First-principles data

cubic BAs in No. 216 / r²SCAN (remark: without LO-TO splitting) / highest zone-center phonon frequency 698 cm⁻¹ [observed: highest zone-centre phonon 698 cm⁻¹ (zinc blende, single crystal, 294 K, Raman spectroscopy)]
film of Au (111) on aluminium diboride-type MgB2 (10−11) / r²SCAN+rVV10 (remark: this method failed its lab check) / work of separation 2.19 J/m² / work of adhesion (at most twice the metal's surface energy) 2.19 J/m² / contact angle 38 degrees
Ba2Pb2Cu2TaO8Cl in P4/mmm / r²SCAN / net magnetic moment 0.00 μB per atom
tetragonal CeRuSiH in No. 129 / r²SCAN / states at the Fermi level per eV per atom of its element (Ce 5d) 0.39 / states at the Fermi level per eV per atom of its element (Ce 4f) 0.95 / states at the Fermi level per eV per atom of its element (Ru 4d) 0.33 / states at the Fermi level per eV per atom of its element (Si 3p) 0.19 / states at the Fermi level per eV per atom of its element (H 1s) 0.017
monoclinic BaAgAsS3 in No. 12 / r²SCAN+rVV10 / field gradient Vzz (As) -19.4 ×10²¹ V/m² / field gradient's asymmetry (As) 0.14 / quadrupole coupling size (As) 146 MHz / highest NQR line (As) 73.3 MHz
hexagonal Ti4ZnN2 in No. 194 / r²SCAN / formation energy -1.26 eV per atom
monoclinic LiScU2O4Cl8 in No. 12 / r²SCAN+rVV10 / bulk modulus 22 GPa
orthorhombic Al2TaAsO8 in No. 65 / HISS (remark: doubtful) / mean electron effective mass 0.69 electron masses